Ni9Ge2Sb in P4/mmm
functional: r2SCAN meta-GGA
occupation n_3d per Ni atom: 8.9
E_F-referenced center of mass of the occupied Ni 3d partial DOS: -2.11 eV
occupation n_4s per Ge atom: 1.5
E_F-referenced center of mass of the occupied Ge 4s partial DOS: -9.97 eV
occupation n_4p per Ge atom: 3.0
E_F-referenced center of mass of the occupied Ge 4p partial DOS: -5.05 eV

Co2CuSe3 in C2/m, #12
functional: r2SCAN+rVV10
mean atomic volume: 16.0 Å³ per atom

Mg4Sb2O9 in P-3c1, interstitial Mg, in the growth that favours it most
functional: r2SCAN with HSE06 band edges
remark: further charges may be stable
defect formation energy at mid-gap: 0.96 eV

CuAg in Fd-3m
functional: DFT-LDA
frequency of the lowest Γ-point optical mode (negative values denote imaginary frequencies): 68.09 cm⁻¹

Hg3Eu in P63/mmc, #194
functional: r2SCAN meta-GGA
450 nm reflectance: 56 %
550 nm reflectance: 58 %
633 nm reflectance: 54 %
650 nm reflectance: 60 %

Sb4P6Se18 in P21/c, #14
functional: r2SCAN+rVV10
b-axis electron effective mass: 0.58 m_e
effective mass m_n* for electrons 9° away from the a axis: 1.0 m_e
electron m* at 9° relative to the a–b plane normal: 6.5 m_e

Na2PdO6H6 in P-3, #147
functional: r2SCAN+rVV10
E_exfol: 33.8 meV/Å²
exfoliation energy per atom: 64 meV/atom
IE (monolayer): 5.74 eV
electron affinity of the monolayer: 2.72 eV
geometric thickness of one layer (without vdW radii): 3.63 Å

InAl5As3P3 in P3m1
functional: GFN1-xTB (tight binding)
frequency of the lowest Γ-point optical mode (negative values denote imaginary frequencies): 10.04 cm⁻¹

TmNbO4 in C2/c
functional: r2SCAN meta-GGA
second-order elastic constant C44: 55.3 GPa
second-order elastic constant C55: 96.7 GPa
second-order elastic constant C66: 59.5 GPa
second-order elastic constant C15: 24.7 GPa
second-order elastic constant C25: -5.2 GPa
second-order elastic constant C35: -27.4 GPa

VTe2 in R3m, #160
functional: r2SCAN+rVV10
mean atomic volume: 26.1 Å³ per atom
measured: VTe2 (C2/m): volume 24.47 Å³/atom (diffraction)

PtNi3O6 in R3, +2% biaxial strain in the (0001) plane
functional: r2SCAN meta-GGA
calculated lowest direct bandgap: 0.686 eV

Li2CrO4 in R-3
functional: r2SCAN meta-GGA
second-order elastic constant C11: 70.9 GPa
second-order elastic constant C12: 42.5 GPa
second-order elastic constant C13: 31.9 GPa
second-order elastic constant C33: 98.3 GPa
second-order elastic constant C44: 16.4 GPa
second-order elastic constant C14: 0.6 GPa

ZnBe2MgS4 in P-42m, #111, -1% (001) biaxial strain
functional: rSCAN
calculated band gap: 3.59 eV

C2/c CaAl4O7(100) on C2/c CaGa4O7(100)
functional: r2SCAN+rVV10 with HSE06 band edges
valence band offset E_v(CaAl4O7) − E_v(CaGa4O7): -0.218 eV
conduction band offset E_c(CaAl4O7) − E_c(CaGa4O7): 1.18 eV

HgNdCsSe3 in Cmcm, #63
functional: r2SCAN+rVV10
bulk elastic modulus: 26 GPa

Mg3Cs2H8 in C2/m, #12
functional: r2SCAN meta-GGA
E_above_hull: 34 meV/atom
cohesive energy E_c: 2.22 eV/atom
crystal density: 2.64 g/cc

NiCoY2Si4 in Amm2, #38
functional: r2SCAN meta-GGA
remark: metallic, and in good metals electrons carry most of the heat
B/G ratio: 1.89
v_l: 6.54 km s⁻¹
transverse wave speed c_T: 3.64 km s⁻¹
average elastic wave velocity v_m: 4.06 km s⁻¹
Debye temperature (Θ_D): 478 K
minimum lattice thermal conductivity: 1.2 W/m-K

Cs2SiCl5Br in I4mm, #107
functional: PBE0
calculated lowest direct bandgap: 4.856 eV

ordered AlSb0.125As0.875 in F-43m, #216, Vac(Al) center, at (0.13, 0.13, 0.13) on a 16e lattice site
functional: HSE06 hybrid DFT
remark: further charges may be stable
luminescence band width at 300 K for capture of a hole by the defect with charge -2: 0.24 eV

Sr3Sc2O5Se in P4/mmm
functional: r2SCAN meta-GGA
average net Bader charge per Sr atom: 1.57 e
average net Bader charge per Sc atom: 2.03 e
average net Bader charge per O atom: -1.45 e
average net Bader charge per Se atom: -1.50 e

Cr3Si-type AlMo3, Ti(Mo) center, 1 out of 24
functional: HSE06 hybrid DFT
density of states N(E) averaged over approximately E_F ± 0.4 eV: 0.325 states/eV per atom

HfSc3Y in P-1, #2
functional: r2SCAN meta-GGA
modulus of elasticity in shear: 34.8 GPa
elastic modulus (E): 87.4 GPa
Poisson's ratio σ: 0.25
crystal density: 5.20 g/cc
K: 59.2 GPa
universal anisotropic index: 0.07

KYSnBr6 in P-31c
functional: r2SCAN+rVV10
average net Bader charge per K atom: 0.86 e
average net Bader charge per Y atom: 2.09 e
average net Bader charge per Sn atom: 1.22 e
average net Bader charge per Br atom: -0.70 e

Sc2MgO4 in Fd-3m, #227
functional: r2SCAN meta-GGA
electron Fröhlich coupling constant: 2.47
polaron binding energy E_pol (electron): 213 meV
polaron mass for electrons: 1.6 m_e
hole–LO-phonon Fröhlich coupling α_h: 3.97
hole polaron stabilization energy: 351 meV
hole effective mass including the polaron correction: 7.4 m_e